DFT results

[r2SCAN+rVV10] LiScZr₂S₆ (P3̄1m, #162): heat of formation = -1.87 eV atom⁻¹
[HSE06 hybrid DFT] NaLuTiO₄ (P4̄2₁m, #113): computed direct gap E_g^dir = 4.21 eV
[r2SCAN meta-GGA] MoAl₃ (Immm, #71), non-spin-polarized: V/N = 14.9 Å3/atom; vs experimental value: MoAl3 (Cm): volume 15.11 Å³/atom (diffraction)
[r2SCAN+rVV10] TlTiTe₂ (R3m, #160): heat of formation = -0.63 eV atom⁻¹
[isotropic Eliashberg theory in PBEsol] ScWC₂ (P6₃/mmc, #194): isotropic Migdal–Eliashberg critical temperature = 34.1 K
[r2SCAN+rVV10] ZrCl₃ (C2/m, #12): net magnetization = 0.00 μ_B/atom
[DFT (PBEsol)] NiCuSn₂ (P3̄m1, #164), lattice fixed to that of AuCuSn₂: average distance from each atom to its closest neighbor = 2.665 Å, mean distance between the nickel site and the 8 closest atoms = 2.689 Å
[r2SCAN+rVV10] B₂O₃ (C2, #5): density = 2.35 g/cm^3, energy of cohesion = 6.76 eV atom⁻¹; vs experimental value: B2O3 (amorphous): density 1.84 g/cm³ (glass, relative density); B2O3 (phase not stated): cohesive energy 3145.7 kJ/mol, or 6.5206 eV per atom (298 K, standard enthalpy of atomisation)
[WC] double perovskite Ba₂CaMoO₆: computed bandgap = 2.14 eV
[r2SCAN meta-GGA] KCrP2Se7 (C2): largest local moment = 2.87 μB, magnetization = 0.00 T, magnetic energy difference ΔE = E_other − E_FM (lowest-energy other order) = -3 meV per magnetic atom
[PBE+D3(BJ)] NbMoS₄ (C2/m, #12), two-dimensional structure, 2-layer stack: cleavage energy E_cl = 0.58 J/m²
[WC] Mg₂CuAg₃ (R3̄m, #166): heat of formation = -0.10 eV atom⁻¹
[r2SCAN meta-GGA] ThIr2Si2 (I4/mmm): computed bandgap = 0.00 eV; vs experimental value: ThIr2Si2 (P4/nmm): band gap 0 eV (a metal, no gap)
[rVV10] SnGeSb4Se8 (C2/m), sheet, 2 layers: cleavage energy E_cl = 0.40 J/m²
[r2SCAN meta-GGA] Cs₃BiF₆ (R3̄, #148): density = 4.42 g/cm^3, formation energy ΔE_cp relative to the most competing phases = 15 meV/atom, energy of cohesion = 3.78 eV atom⁻¹
[r2SCAN meta-GGA] Cs2HgF4 (I4/mmm), at 2 GPa: electron effective mass = 0.59 m₀